Compound & Space group & Case & experiment & Functional & Remark & Result \\
\hline
Mo$_{3}$S$_{4}$Te$_{4}$Ti & P3m1 & +1% uniaxial strain along [11-20], other dimensions held & - & r2SCAN+D3(BJ) & - & density of states within about 0.4 eV of the Fermi level 0.326 states/eV per atom; energy relative to the unstrained cell 0.866 meV/atom; uniaxial stress, positive in tension 1.343 GPa \\
O$_{2}$SmTbTe & I4mm & - & - & r2SCAN & - & distance to the next valence band 1.22 eV \\
Br$_{2}$CsMn$_{2}$Sb & P$\bar{4}$2m & - & - & r2SCAN+rVV10 & - & volume 32.1 Å³/atom \\
Ba5Pd2In & I4/mcm & - & - & r2SCAN & - & site moments (In) -0.04 μB \\
terbium cobalt iodide (Tb$_{7}$CoI$_{12}$) & R$\bar{3}$ & at 300 K & - & r2SCAN+rVV10 & - & lattice thermal conductivity 0.68 W/(m K); isotopically pure lattice thermal conductivity 0.68 W/(m K); lattice thermal conductivity in 100 nm grains 0.50 W/(m K); lattice thermal diffusivity 0.62 mm²/s; isochoric heat capacity 1.11 MJ/(m³ K); heat capacity weighted anharmonic linewidth percent of frequency 2.1 \\
intermetallic InAu$_{2}$Bi & Pm & at 4 GPa & - & PBEsol & - & lowest optical phonon at the zone centre (negative if imaginary) 30.77 cm⁻¹ \\
tetragonal yttrium oxide fluoride & P4/nmm & - & YOF (R-3m): band gap 7.2 eV (powder) & HSE06 & - & theoretical least direct gap 6.70 eV; theoretical band gap with spin-orbit coupling 6.45 eV \\
SiP & P-3m1 & +2% biaxial strain in the (0001) plane & unstrained SiP (Cmc21): band gap 1.71 eV & HSE06+D3(BJ) & - & theoretical smallest direct gap 2.363 eV \\
indium aluminum arsenide (In$_{3}$AlAs$_{4}$) & P$\bar{4}$3m & electrons & - & HSE06 + SOC & - & highest power factor over relaxation time (300 K) 0.95 ×10¹⁰ W/(m K² s); highest power factor over relaxation time (600 K) 2.6 ×10¹⁰ W/(m K² s); highest power factor over relaxation time (900 K) 4.7 ×10¹⁰ W/(m K² s) \\
LaAu4Al8Si & I4/mmm & - & - & r2SCAN & - & colour CIELAB (L*) 73; colour CIELAB (a*) -1; colour CIELAB (b*) -1; colour CIELAB (C*) 2 \\
CN$_{2}$Ti$_{8}$ & C2/m & - & - & r2SCAN & - & shear modulus 96 GPa; Young's modulus 242 GPa \\
intermetallic RhSn$_{2}$ & I4/mcm & +2% biaxial strain in the (001) plane & - & HISS & without LO-TO splitting & highest zone-center phonon 247 cm-1 \\
Sc2CuAu3 & P4mm & - & - & r2SCAN & - & wavelength (dip in reflectance) 700 nm; reflectance (dip in reflectance) 43 % \\
H$_{2}$I$_{4}$Tl & P1 & - & - & r2SCAN+rVV10 & - & electrons per atom (filled shells, Tl 6s) 1.6; band centre from the valence band top (filled shells, Tl 6s) -4.72 eV; electrons per atom (filled shells, Tl 6p) 1.3; electrons per atom (filled shells, H 1s) 0.6; band centre from the valence band top (filled shells, H 1s) -4.71 eV; electrons per atom (filled shells, I 5p) 5.2 \\
hafnium(IV) selenide & Pa$\bar{3}$ & - & - & MS2 & doubtful: it includes the strain energy of another functional's geometry & energy relative to the Pnma structure 110.9 meV/atom \\
Sc4GaTeSe2 & P2/m & - & - & r2SCAN & - & states at Fermi level with spin-orbit coupling 0.43 per eV per atom \\
cesium mercury bromide (CsHgBr$_{3}$) & P3$_{1}$21 & - & - & r2SCAN+rVV10 shifted to the HSE06 gap & - & theoretical onset above band gap 0.47 eV; onset of direct absorption at 10 per μm 3.10 eV; direct absorption at 589 nm 0.00 per μm; efficiency of an ideal solar cell 0.5 μm thick by direct absorption 9.5 % \\
scandium carbide (ScC$_{2}$) & P6/mmm & on the lattice of ScB2 & - & HSE06 & - & density of states within about 0.2 eV of the Fermi level 0.395 states/eV per atom; mean Fermi velocity 7.262 10⁵ m/s \\
LaPdSi & P-6m2 & +1.2% uniaxial strain along [1-100] & - & vdW-DF-cx & doubtful: it relaxed to a cell whose proportions differ from the given one's by over 8% & density of states within about 0.2 eV of the Fermi level 0.713 states/eV per atom; mean Fermi velocity 3.729 10⁵ m/s; energy relative to the unstrained cell 0.435 meV/atom; uniaxial stress, positive in tension 0.713 GPa \\
orthorhombic Pb$_{2}$OClF(010) with a tetragonal Sr$_{2}$TiO$_{4}$(001) overlayer & - & - & - & r2SCAN+rVV10 & - & work of separation 0.36 J/m²; shortest distance across 2.91 Å; interface dipole -0.71 eV \\
intermetallic V$_{5}$CrRu$_{6}$ & Cmmm & - & - & r2SCAN + SOC & - & spin magnetisation 0.43 T \\
magnesium zinc telluride (Mg$_{5}$ZnTe$_{6}$) & P$\bar{3}$1m & -1% uniaxial strain along [0001] & - & PBEsol & - & lowest optical phonon at the zone centre (negative if imaginary) 46.65 cm⁻¹ \\
strontium zinc vanadium oxide (SrZnV$_{2}$O$_{7}$) & P2$_{1}$/c & - & - & r2SCAN & - & mean Bader charge (Sr) 1.69 e; mean Bader charge (Zn) 1.43 e; mean Bader charge (V) 2.27 e; mean Bader charge (O) -1.09 e \\
AsH4Br & P4/nmm & - & - & DD-RSH-CAM & - & theoretical smallest direct gap 6.033 eV \\